Computed values

When cubic ZrRh3(110) on tetragonal Pt2Si(112) is calculated with r2SCAN+rVV10, the interfacial work of separation is 4.45 J/m2, the shortest nearest-neighbor distance across the interface is 2.33 angstrom and the junction contact potential is -0.78 eV.
When CaCrOsP2 (space group I-4m2) is calculated with r2SCAN, the magnetic moment is 0.53 μB/atom.
When InBr3 (C2/m) is measured, the formation enthalpy is -428.9 kJ/mol (298.15 K). We ran r2SCAN+rVV10 on InBr3 (space group C2/m) and found that its ΔEf is -1.01 eV atom⁻¹.
We ran r2SCAN on Ba2CaPd4Sn3 (space group P-4m2) and found that its mean Ba Bader volume is 27.2 Å^3, its mean Ca Bader volume is 14.4 Å^3, its mean Pd Bader volume is 26.1 Å^3 and its mean Sn Bader volume is 26.3 Å^3.
When Cs2NaBP2 (space group C2/m) is calculated with r2SCAN+rVV10 shifted to the HSE06 gap, the index of refraction for b-polarized light (589 nm) is 2.14, the n (λ = 589 nm, E at 47° to c) is 2.62 and the RI at 589 nm (vibration direction 19° from a) is 2.68.
We ran r2SCAN with HSE06 band edges on nitrogen at the oxygen position (N_O) in Bi2 O21 S6 (space group No. 2) (Wyckoff position 2i (0.26, 0.72, 0.44)) and found that its number of unpaired electrons in the +1 charge state is 0.00, its number of unpaired electrons in the 0 charge state is 1 and its number of unpaired electrons in the -1 charge state is 0.00.
When Bi1 Cl6 Tl3 (space group No. 84) is calculated with r2SCAN+rVV10, the principal EFG component Vzz at the Bi site is -2.89 ×10²¹ V/m², the Bi quadrupolar asymmetry parameter ηQ is 0.85, the magnitude of CQ(Bi) is 29.5 MHz and the highest pure quadrupole resonance frequency of bismuth is 4.62 MHz.
We ran r2SCAN+rVV10 with HSE06 band edges on LaAlO3(10−10) with an Ir(001) overlayer and found that its ΦBn is 2.64 eV.
We ran DD-r2SCANH with spin-orbit coupling on Li2 Mg1 Nb2 O8 Ta2 (space group No. 10) and found that its offset of the lowest direct gap above the band gap computed with DD-r²SCANH is 0.00 eV.
When chlorine at the sulfur position (Cl_S) in ordered ZrSe0.5S1.5 (space group No. 12) (Wyckoff position 4i (0.37, 0, 0.05)) is calculated with HSE06, the (0/+1) donor level above the valence band is 1.33 eV and the (0/+1) donor level below the conduction band is 0.01 eV.
When Au3 Ba8 Ir1 (space group No. 21) is calculated with r2SCAN, the density of states at the Fermi energy including spin-orbit interaction is 0.54 per eV per atom.
We ran r2SCAN shifted to the HSE06 gap on ordered Ba0.5Ca0.5TiN2 (space group No. 99) and found that its calculated excess of the optical onset over the energy gap is 0.15 eV, its E_onset (direct absorption, α = 10/μm) is 3.04 eV, its α_direct at λ = 589 nm is 8.1 per μm and its theoretical maximum power conversion efficiency of a 0.5 μm thick solar cell from direct absorption is 21.5 %.
We ran r2SCAN + SOC on Cd1 O3 Pb1 (space group No. 62) (remark: The undoped crystal's own electrons and holes change the coefficient by 10 μV/K or more up to 10¹⁹ per cm³ at 300 K, up to 10²⁰ at 600 K and up to 10²¹ at 900 K, and the second set's often at heavier doping and lower temperature too. Those values, of which some even have their sign reversed, hang on the gap, and on giving electrons and holes the same relaxation time. r2SCAN usually makes a gap too narrow) and found that its ratio of c-axis electrical conductivity to relaxation time at room temperature without doping is 0.14 ×10¹⁸ per Ω m s, its ratio of c-axis electrical conductivity to relaxation time at 600 K without doping is 1.8 ×10¹⁸ per Ω m s and its ratio of c-axis electrical conductivity to relaxation time at 900 K without doping is 4.6 ×10¹⁸ per Ω m s.
When a strontium antisite on the calcium site (Sr_Ca) in ordered Sr0.5Ca0.5CO3 (space group No. 26) (in the growth limit that most favours this defect) is calculated with r2SCAN with HSE06 band edges (remark: further charges may be stable), the formation energy in the 0 charge state with the Fermi level at the valence band maximum is 0.18 eV.
Experimentally, F2 Mn1 (P42/mnm) has a volume of 13.11 Å³/atom (diffraction). When F2 Mn1 (space group No. 164) is calculated with r2SCAN+rVV10, the atomic volume is 12.8 Å3/atom.
When hexagonal Ti5Si3 is calculated with r2SCAN, the electron–phonon coupling constant λ is 0.26, the share of the total EPC constant due to the three lowest-frequency phonon branches is 16 %, the superconducting transition temperature is 0.00 K, the superconducting Tc from anisotropic theory is 0.00 K, the phonon-enhanced Sommerfeld coefficient is 11 mJ/(K² mol of formula units) and the spin-summed density of states at the Fermi energy is 0.46 per eV per atom.